Simulation summary

[HSEsol] NaLiSnS2 in #129: volume = 20 Å³/atom
[r2SCAN+rVV10] BaGe2Br6 in #123: volume = 36 Å³/atom
[DFT (LDA)] zinc-blende CdS in F-43m, -1.5% biaxial strain in the (111) plane: volume = 24 Å³/atom; vs measured: unstrained CdS (F-43m): volume 24.81 Å³/atom (diffraction)
[DFT (LDA)] Ga2AlP3 in #119: volume = 20 Å³/atom
[PBEsol+D3(BJ)] rock-salt magnesium selenide: volume = 20 Å³/atom
[PET-MAD-S 1.6+D3(BJ) (machine-learned potential)] B1 caesium fluoride, 6 GPa: volume = 23 Å³/atom; vs measured: CsF (Fm-3m) at ambient pressure: volume 27.11 Å³/atom (diffraction)
[PET-OMAD-S (machine-learned potential)] LuBi2O4Cl in #123: volume = 16 Å³/atom; vs measured: volume 16.18 Å³/atom (diffraction)
[DFT-PBE] Ce2OsIr3 in P63/mmc: volume = 18 Å³/atom
[DFT-PBE] AuCu3-type YPt3: volume = 18 Å³/atom; vs measured: volume 16.84 Å³/atom (diffraction)
[r2SCAN+rVV10] Ca2InS3 in #139: volume = 23 Å³/atom
[r2SCAN+rVV10] CuSeCN (cuprous selenocyanate) in #186: volume = 19 Å³/atom
[r2SCAN+rVV10] CaCd2P2 in #164: volume = 22 Å³/atom; vs measured: volume 22.28 Å³/atom (diffraction)
[DFT-PBE] YInN2 in P-4m2: volume = 17 Å³/atom
[DFT (LDA)] full-Heusler ZrNi2In: volume = 15 Å³/atom
[bond-order (force field)] sphalerite-type cadmium(II) selenide, (001) plane strained biaxially by -0.5%: volume = 28 Å³/atom; vs measured: unstrained CdSe (P63mc): volume 28.05 Å³/atom (diffraction)
[DFT-r2SCAN] La3BC3 in P4/mmm: volume = 19 Å³/atom
[DFT-PBEsol] MgHg2Te3 in #119, -0.8% uniaxial strain parallel to [110]: volume = 34 Å³/atom
[DFT-PBEsol] YPt2Sn in #225: volume = 19 Å³/atom
[MACE-MPA-0 (machine-learned potential)] HfRuN in #156: volume = 13 Å³/atom
[PET-OMAD-S (machine-learned potential)] Ga2NP in #156, (0001) plane strained biaxially by +2%: volume = 16 Å³/atom
[DFT-r2SCAN] Ca3Au3BiAs2 in P-62m: volume = 23 Å³/atom
[PBE0] NaMgF3 in R3c: volume = 12 Å³/atom; vs measured: NaMgF3 (Pnma): volume 11.18 Å³/atom (150 K, diffraction)
[rigid-ion Morse (force field)] B1 magnesium monoxide, (110) plane strained biaxially by -1%: volume = 9 Å³/atom; vs measured: unstrained MgO (Fm-3m): volume 9.34 Å³/atom (diffraction)
[DFT-r2SCAN] MgPdAs in F-43m: volume = 18 Å³/atom